Crystal & Space group & System & experiment & Method & Remark & Result \\
\hline
Y2P4O13 & C2221 & - & - & hybrid DFT (HSE06) & - & calculated smallest direct gap 7.61 eV; calculated band gap including spin-orbit coupling 7.61 eV \\
K2BiInBr6 & R3 & - & - & r²SCAN + spin-orbit coupling & - & VB spin splitting 16 meV; spin-splitting parameter α of the valence band 0.44 eV Å; spin-splitting energy ΔE (CB) 92 meV; spin-splitting parameter α of the conduction band 0.98 eV Å \\
hexagonal V$_2$AlC(10$\bar{1}$0) deposited on cubic SrSe(100) & - & - & - & r²SCAN+rVV10 & - & shortest film–substrate distance 2.55 Å; interface dipole Δ 1.55 eV \\
La4Ti3O12 & P21/c & - & - & DFT (r2SCAN) & - & bulk modulus B$_0$ 103 GPa \\
rhombohedral La$_2$CoCuO$_6$ & R$\bar{3}$, rhombohedral & - & - & hybrid DFT (HSE06) & - & magnetic moment per atom 0.2 μB/atom \\
monoclinic Sr$_2$NbN$_3$ & C2/c, monoclinic & - & - & DFT (r2SCAN) & - & rms displacement u$_{rms}$ of N along [100] at T = 298 K 0.110 Å; √⟨u_b²⟩ of N at 298 K 0.098 Å; √⟨u_c²⟩ of N at 298 K 0.098 Å \\
Bi$_2$Te$_2$Se/MgPSe$_3$ vdW heterojunction & - & - & - & r²SCAN+rVV10 & - & adhesion energy 12.39 meV Å⁻²; van der Waals gap 3.706 Å \\
orthorhombic copper barium tin selenide & Ama2, orthorhombic & negative charge carriers (e⁻) & - & r²SCAN + spin-orbit coupling & The undoped crystal's own electrons and holes change the coefficient by 10 μV/K or more up to 10¹⁸ per cm³ at 900 K, and the second set's often at heavier doping and lower temperature too. Those values hang on the gap, and on giving electrons and holes the same relaxation time. r2SCAN usually makes a gap too narrow & maximum PF/τ at 300 K 6.9 ×10¹⁰ W/(m K² s); maximum PF/τ at 600 K 16 ×10¹⁰ W/(m K² s); maximum PF/τ at 900 K 21 ×10¹⁰ W/(m K² s) \\
cubic V$_6$InSn & Pm$\bar{3}$, cubic & - & - & DFT (r2SCAN) & - & modulus of rigidity (G) 63.5 GPa; elastic modulus 160 GPa; Poisson's ratio ν 0.26; crystallographic density D$_x$ 7.01 g/cc; hydrostatic bulk modulus 113 GPa; A$_U$ 0.23 \\
RaLa2MnS5 & I4/mcm & - & - & r²SCAN+rVV10 & - & magnetic moment per atom 0.0 μB/atom \\
orthorhombic Ga$_2$Al$_2$As$_2$O$_9$ & Pbam, orthorhombic & V$_\text{O}$ center, 2c lattice site at (0, 0.5, 0) in reduced coordinates & - & r²SCAN with HSE06 band edges & - & ZPL position for hole capture by a center of charge -1 4.32 eV; relaxation energy for hole capture in charge state -1 1.00 eV; average phonon energy for hole capture in charge state -1 52 meV; HR factor S, lower limit (h⁺ capture, charge state -1) 19.1; classical barrier for nonradiative hole capture in charge state -1 2.77 eV; emission maximum assuming radiative hole capture by a center of charge -1 3.32 eV \\
tetragonal MnPd$_9$Al$_2$ & P4/mmm, tetragonal & - & - & DFT (r2SCAN) & - & C11 208 GPa; C12 155 GPa; C13 160 GPa; C33 205 GPa; C44 83.2 GPa; C66 83.7 GPa \\
P-3m1 SrZn2As2(0001) on P-3m1 MgI2(0001) & - & - & - & r²SCAN+rVV10 with HSE06 band edges & - & VBO (SrZn$_2$As$_2$ relative to MgI$_2$) 3.00 eV; CBO (SrZn$_2$As$_2$ relative to MgI$_2$) -0.0502 eV \\
chalcopyrite silver indium telluride & - & - & longitudinal speed of sound 3.159 km/s (diamond-like, ceramic, ultrasonic resonance interference), transverse speed of sound 1.516 km/s (diamond-like, ceramic, ultrasonic resonance interference), Debye temperature 155.9 K (extrapolated to 0 K) & DFT-PBEsol & - & elastic stiffness constant C$_{44}$ 20.23 GPa; Poisson's ratio (Voigt–Reuss–Hill average) 0.353; longitudinal acoustic velocity (polycrystalline average) 3.259 km s⁻¹; polycrystalline shear wave velocity 1.551 km s⁻¹; θ$_D$ from elastic constants 162.0 K \\
trigonal Sr$_3$Cu$_2$RhO$_9$ & P$\bar{3}$m1, trigonal & - & - & DFT (r2SCAN) & - & mean Bader effective charge Q$_B$ of Sr 1.64 e; mean Bader effective charge Q$_B$ of Cu 1.44 e; mean Bader effective charge Q$_B$ of Rh 1.94 e; mean Bader effective charge Q$_B$ of O -1.08 e \\
tetragonal Ni$_5$AlSb & P4/mmm, tetragonal & - & - & DFT (r2SCAN) & - & PDOS(E$_F$) of nickel 3d orbitals per eV per atom of Ni 0.36; PDOS(E$_F$) of aluminum 3p orbitals per eV per atom of Al 0.15; PDOS(E$_F$) of antimony 5s orbitals per eV per atom of Sb 0.013; PDOS(E$_F$) of antimony 5p orbitals per eV per atom of Sb 0.20 \\
rhombohedral Rb$_6$SnBr$_8$ & R$\bar{3}$, rhombohedral & - & - & r²SCAN+rVV10 & - & minimum Sn–Br interatomic distance 2.99 Å; minimum Rb–Br interatomic distance 3.41 Å \\
orthorhombic ZrCr$_2$CP & Cmcm, orthorhombic & - & - & DFT (r2SCAN) & - & C11 303 GPa; C12 139 GPa; C13 135 GPa; C22 295 GPa; C23 100 GPa; C33 359 GPa \\
orthorhombic La$_3$RuBi & Pnma, orthorhombic & - & - & r²SCAN+rVV10 & - & zz component of the Ru electric-field-gradient tensor in its principal axis system 11.7 ×10²¹ V/m²; (V$_{xx}$ − V$_{yy}$)/V$_{zz}$ at the Ru site 0.66; Ru NQCC (absolute value) 130 MHz; highest Ru NQR frequency 36.3 MHz; zz component of the Bi electric-field-gradient tensor in its principal axis system 3.76 ×10²¹ V/m²; (V$_{xx}$ − V$_{yy}$)/V$_{zz}$ at the Bi site 0.75 \\
thortveitite-type calcium pyroarsenate & - & Ge$_\text{As}$ center, 1 out of 6 & - & hybrid DFT (HSE06) & - & calculated width of the largest electronic gap close to E$_F$ 3.111 eV; calculated highest occupied to lowest unoccupied eigenvalue gap 2.299 eV; net spin magnetisation per cell 1 Bohr magnetons; maximum site-projected spin moment 0.731 Bohr magnetons \\
cubic Li$_2$MgSi & P$\bar{4}$3m, cubic & Li$_\text{i}$ center, defect formation energy minimized over growth conditions & - & r²SCAN with HSE06 band edges & - & defect formation energy at mid-gap 1.83 eV \\
FrCoF4 & P-1 & - & - & hybrid DFT (HSE06) & - & calculated band gap 4.1 eV \\
AuInS2 & P42/m & -0.5% biaxial strain in the (001) plane & - & DFT (r2SCAN) & doubtful: it relaxed to a cell whose proportions differ from the given one's by over 8% & calculated direct gap E$_g$,dir 3.269 eV \\
CrFeIrPt & Pmm2 & 2 + 2 superlattice & - & BEEF-vdW & not the ground state & calculated band gap 0.0 eV \\
amorphous In74Al13Hf13 oxide & - & - & - & r²SCAN+rVV10 & a learned potential made the glass & mass density ρ$_m$ 6.83 g/cc \\
cubic NiInSb & F$\bar{4}$3m, cubic & - & - & DFT (r2SCAN) & - & N(E$_F$) 0.34 per eV per atom \\
cubic Y2O3 & Ia-3 & Zr on Y's site next to a vacancy of Y & - & hybrid DFT (HSE06) & the host may rearrange around Zr_Y–v_Y(+2); the host may rearrange around v_Y(+2); a lower state of v_Y(+2) may be missing & binding energy of the complex for Fermi level at the host's own trapped hole's level (positive means attraction) -0.44 eV \\
orthorhombic LaCmAu$_2$ & Pnma, orthorhombic & - & - & DFT (r2SCAN) & - & E$_f$ -0.9 eV/atom \\
frohbergite (iron ditelluride) & - & Se$_\text{Te}$ center, defect formation energy minimized over growth conditions & - & r²SCAN with HSE06 band edges & - & formation energy (charge 0, Fermi level at VBM) 0.47 eV \\
rutile-type IrO$_2$(100) deposited on orthorhombic Ag$_2$GeO$_3$(011) & - & - & - & r²SCAN+rVV10 & this method failed a lab check: work of separation & ideal work of separation 1.89 J m⁻² \\
orthorhombic MnGa$_2$PoO$_8$ & Cmmm, orthorhombic & - & - & DFT (r2SCAN) & - & distance to the convex hull 119 meV per atom; energy of cohesion 4.36 eV/atom; crystallographic density D$_x$ 6.90 g/cc; ΔE$_f$ with SOC -1.479 eV/atom \\
trigonal LiBaRh$_2$As$_2$ & P$\bar{3}$m1, trigonal & - & - & DFT (r2SCAN) & - & interband imaginary permittivity ε″ at 3 eV 6.3; interband imaginary permittivity ε″ at 5 eV 6.9 \\